Simulation summary

Q: What does PBE give for hexagonal lithium silver arsenide (Li$_2$AgAs) in P6$_3$/mmc?
A: The volume per atom is 17.4 Å³/atom.

Task: estimate the r2SCAN result for Cu3Ti-type Cu$_3$Sn.
Answer: volume per atom 14.0 Å³/atom
As measured, Cu3Sn (Pmmn) has a volume of 14.05 Å³/atom (diffraction).

Task: estimate the r2SCAN+rVV10 result for monoclinic HfTiS$_2$Se$_2$ in Cm.
Answer: volume per atom 22.3 Å³/atom

Task: estimate the r2SCAN+rVV10 result for RuPo2 in Pnnm.
Answer: volume per atom 25.6 Å³/atom

Q: What does r2SCAN give for orthorhombic sodium rhodium boride (NaRh$_2$B$_2$) in Fddd?
A: The volume per atom is 13.9 Å³/atom.

Q: What does r2SCAN give for EuCdSi in P-62m?
A: The volume per atom is 23.4 Å³/atom.

Q: What does PBEsol give for MgTiRhIr in F-43m?
A: The volume per atom is 14.3 Å³/atom.

Task: estimate the PBE result for theta-tantalum nitride in P$\bar{6}$m2 (+4.5% uniaxial deformation along [0001]).
Answer: volume per atom 11.3 Å³/atom
In the lab, unstrained TaN (P-6m2) shows a volume of 10.78 Å³/atom (diffraction).

Task: estimate the r2SCAN result for CsCl-type MgPd.
Answer: volume per atom 15.7 Å³/atom
When it is measured, the volume is 15.78 Å³/atom (diffraction).

Task: estimate the HSE06 result for tetragonal sodium barium tungsten oxide (Na$_6$Ba$_{10}$W$_5$O$_{28}$) in I$\bar{4}$.
Answer: volume per atom 15.2 Å³/atom

Task: estimate the HSE06 result for orthorhombic Ba-Ca-Pb compound BaCaPb in Pnma.
Answer: volume per atom 39.2 Å³/atom

Q: What does r2SCAN give for rhombohedral vanadium ferrite (Fe$_2$VO$_4$) in R3m?
A: The volume per atom is 10.5 Å³/atom.

Task: estimate the r2SCAN+rVV10 result for CsCuBr3 in I4/mcm.
Answer: volume per atom 29.5 Å³/atom
When CsCuBr3 (C2221) is measured, the volume is 30.98 Å³/atom (diffraction).

Q: What does r2SCAN give for monoclinic NBBF (NaBe$_2$(BO$_3$)F$_2$) in C2?
A: The volume per atom is 10.1 Å³/atom.

Task: estimate the PBEsol result for orthorhombic iron monoboride (FeB) in Pnma (-4.5% uniaxial deformation along [100]).
Answer: volume per atom 7.7 Å³/atom
As measured, unstrained FeB (Pnma) has a volume of 8.23 Å³/atom (300 K, diffraction).

Q: What does r2SCAN give for CuPt-ordered In$_{0.5}$Ga$_{0.5}$P?
A: The volume per atom is 22.9 Å³/atom.

Task: estimate the PBEsol result for rhombohedral ordered Sc$_{0.5}$Al$_{0.5}$N in R3m (+0.8% uniaxial deformation along [1$\bar{1}$00]).
Answer: volume per atom 12.4 Å³/atom

Task: estimate the MACE-MPA-0 (machine-learned potential) result for tetragonal lanthanum ruthenium phosphide (LaRu$_2$P$_2$) in I4/mmm.
Answer: volume per atom 17.6 Å³/atom

Q: What does r2SCAN give for TiNbCu2 in Pmmm?
A: The volume per atom is 14.4 Å³/atom.

Q: What does r2SCAN give for orthorhombic cesium strontium bromide (CsSrBr$_3$) in Pnma?
A: The volume per atom is 41.1 Å³/atom.

Q: What does PBEsol give for antifluorite potassium telluride (biaxial ε$_∥$ = -1%, (001) plane)?
A: The volume per atom is 43.4 Å³/atom.
In the lab, unstrained K2Te (Fm-3m) shows a volume of 45.15 Å³/atom (diffraction).

Task: estimate the PBE result for tetragonal gadolinium cobalt boride (GdCo$_4$B$_4$) in P4$_2$/nmc (-1.2% uniaxial deformation along [110]).
Answer: volume per atom 9.7 Å³/atom

Q: What does SevenNet-l3i5 (machine-learned potential) give for CuAu-ordered GaAlAs2 in P-4m2 (-3.6% uniaxial strain along [001])?
A: The volume per atom is 23.5 Å³/atom.

Task: estimate the r2SCAN result for RhBe3Zn2 in R-3m.
Answer: volume per atom 11.1 Å³/atom

Q: What does r2SCAN give for tetragonal scandium gallium nitride (Sc$_2$GaN$_3$) in I4/mmm?
A: The volume per atom is 10.9 Å³/atom.

Q: What does r2SCAN give for rhombohedral zinc nickel oxide (ZnNiO$_3$) in R$\bar{3}$?
A: The volume per atom is 9.4 Å³/atom.

Q: What does HSE06 give for orthorhombic CuSbOS in Pmn2$_1$?
A: The volume per atom is 15.8 Å³/atom.

Q: What does EAM (force field) give for orthorhombic Ti-Mo compound TiMo$_2$ in Fmmm (biaxial ε$_∥$ = +1%, (010) plane)?
A: The volume per atom is 16.4 Å³/atom.

Task: estimate the rigid-ion Morse (force field) result for α-lithium oxide (under an applied pressure of 8 GPa).
Answer: volume per atom 7.8 Å³/atom
In the lab, Li2O (Fm-3m) at ambient pressure shows a volume of 8.19 Å³/atom (diffraction).

Task: estimate the r2SCAN result for Eu2H2(BH4)Cl in Cm.
Answer: volume per atom 12.2 Å³/atom

Q: What does PBEsol give for monoclinic Zr$_4$S$_4$SeTe$_3$ in Cm?
A: The volume per atom is 25.4 Å³/atom.

Task: estimate the r2SCAN+rVV10 result for trigonal Cu$_2$SnSiS$_4$ in P3$_1$21.
Answer: volume per atom 19.7 Å³/atom